crystal & symmetry & system & method & remark & volume per atom [Å³ per atom] & observed \\
\hline
tetragonal MoMnPb2O6 & I4/m & - & PET-OMat-S (machine-learned potential) & doubtful: it relaxed to a cell whose proportions differ from the given one's by over 8% & 13.5 & - \\
monoclinic MgCa2Li4Si2N6 & C2/m & - & r²SCAN & - & 10.7 & - \\
monoclinic ScPb2SbO6 & C2/c & - & r²SCAN & - & 13.4 & - \\
BaLaPd2P2 & P-3m1 & at 1.5 GPa & optB86b-vdW & - & 22.0 & - \\
CrHfCN & I-4m2 & - & MACE-MPA-0 (machine-learned potential) & - & 10.3 & - \\
tetragonal Au3PtLa2Ge4 & P-4m2 & - & r²SCAN & - & 20.7 & - \\
triclinic Be2SiO4 & P-1 & - & r²SCAN & - & 8.8 & Be2SiO4 (R-3): volume = 8.82 Å³/atom (diffraction) \\
orthorhombic AlAuDy & Pnma & - & r²SCAN & - & 20.6 & - \\